We ran PET-OMAD-S (machine-learned potential) on antifluorite Na₂Se (-3% uniaxial strain along [001]) and found that its ΔE vs. the undeformed cell is 2.716 meV atom⁻¹ and its σ (uniaxial, tension positive) is -1.129 GPa.

We ran r2SCAN on Co₆NiPd (P6₃/mmc, No. 194) and found that its density is 9.51 g/cm3, its decomposition energy ΔEd (compound minus competing phases) is 47 meV atom⁻¹, its cohesion energy is 4.61 eV/atom and its Fermi-level density of states is 0.56 per eV per atom.

When TlPO4 (Cmcm) is calculated with PBE, the net magnetization is 0.00 μ_B/atom.

When Ca₂AsI (R3̄m, No. 166) is calculated with PBEsol, the hole effective mass (harmonic mean over directions) is 0.545 mₑ, the Voigt–Reuss–Hill shear modulus is 21.08 GPa, the VRH-averaged elastic modulus E is 52.38 GPa, the elastic modulus C11 is 69.40 GPa, the elastic modulus C12 is 20.14 GPa and the elastic modulus C13 is 19.22 GPa.

We ran r²SCAN+rVV10 on Rb₂PtBr₆ (P6₃mc, No. 186) and found that its density is 5.07 g/cm3, its decomposition energy ΔEd (compound minus competing phases) is 20 meV atom⁻¹ and its cohesion energy is 3.02 eV/atom.

When RuIrAlCu (P3m1) is calculated with PBEsol, the density of electronic states g(E) within roughly 0.2 eV on either side of the Fermi level is 0.648 states/eV per atom, the average band velocity magnitude at EF is 3.761 10⁵ m/s, the Voigt–Reuss–Hill shear modulus is 109.6 GPa, the VRH-averaged elastic modulus E is 282.8 GPa, the elastic modulus C11 is 393.4 GPa and the elastic modulus C12 is 143.0 GPa.

We ran vdW-DF-cx on a (110)-oriented film of BeOs₂Si (about 8 Å thick (on the ordered crystal's own axes), with Cd for the outermost Be) and found that its density of electronic states g(E) within roughly 0.2 eV on either side of the Fermi level is 0.740 states/eV per atom.

We ran PBEsol on V2TcRu (Fm-3m) and found that its mean atomic volume is 13.2 Å^3/atom.

We ran r2SCAN on CaMg₂Al₂₀ (Cmcm, No. 63) and found that its mean atomic volume is 17.4 Å^3/atom.

We ran PBEsol on fluorite-type LaH₂ and found that its mean atomic volume is 14.6 Å^3/atom. When LaH2 (Fm-3m) is measured, the volume is 15.00 Å³/atom (diffraction).

When Rb3Sb2Cl9 (P-3m1) is calculated with r²SCAN+rVV10, the mean atomic volume is 30.7 Å^3/atom.

When Fe₂Co₂Si (R3̄m, No. 166) is calculated with r2SCAN, the mean atomic volume is 11.0 Å^3/atom.

We ran PBEsol on BaNiBeP2 (I-4m2) (wavelength: 800, thickness: 10) and found that its lowest principal plasma energy is 3.27 eV, its principal plasma energy ratio ħω_p,mid/ħω_p,max is 1, its R at 800 nm is 57 %, its Q_LSP (−ε′/ε″) at 800 nm is 0.67, its CIE L* is 61 and its CIE a* is -2.

We ran PBE on NdCuSe₂ (P2₁/c, No. 14) (remark: 4f levels left out) and found that its computed band gap is 0.73 eV.

When ZrGe3O8 (C222) is calculated with GLLB-SC, the computed band gap is 4.71 eV.

When Rb₂LiScF₆ doped with trivalent chromium at an applied pressure of 1 GPa is calculated with embedded-cluster CASCI(3,5) on r²SCAN orbitals, the E_abs(⁴A_2 → ⁴T_2) is 1.715 eV, the E_Stokes(⁴T_2) is 0.364 eV and the energy of the emitted photon is 1.351 eV.

When Pt2Te3 (R-3m) is calculated with r²SCAN+rVV10, the density is 10.70 g/cm3, the decomposition energy ΔEd (compound minus competing phases) is -2 meV atom⁻¹, the cohesion energy is 4.37 eV/atom and the Fermi-level density of states is 0.26 per eV per atom.

When FeOF (Cm, No. 8) (transition: Curie) is calculated with r²SCAN linear response, the θCW (linear response) is -1404 K and the linear-response magnon bandwidth W is 131 meV.

We ran DD-r²SCANH with spin-orbit coupling on K₃PdF₅ (Pnma, No. 62) and found that its offset of the lowest direct gap above the band gap computed with DD-r²SCANH is 0.09 eV.

We ran r²SCAN+rVV10 on YTl2O (P4/nmm) and found that its net magnetization is 0.00 μ_B/atom.

When NaAlTe₂ (I4/mcm, No. 140) is calculated with r²SCAN+rVV10, the density is 4.42 g/cm3, the decomposition energy ΔEd (compound minus competing phases) is -5 meV atom⁻¹ and the cohesion energy is 3.28 eV/atom.

We ran r2SCAN on a (011)-oriented YPd₂Cu₂Ag surface (Imm2, No. 44) and found that its surface energy σ is 1.44 J/m².

We ran r2SCAN on a substitutional zirconium impurity at the hafnium site (site 1 of 2) in Hf₂Ti₂NbN₅ (R3m, No. 160) (25% Zr) and found that its a is 3.119 Å, its unit-cell parameter c is 37.98 Å, its avg. dopant–NN distance (6 neighbors) is 2.257 Å and its volume change per atom is 0.308 %.

We ran PBEsol on rutile SnO₂ (-2% biaxial strain in the (001) plane) and found that its softest optical mode frequency at q = 0 (negative if unstable) is 79.00 cm-1.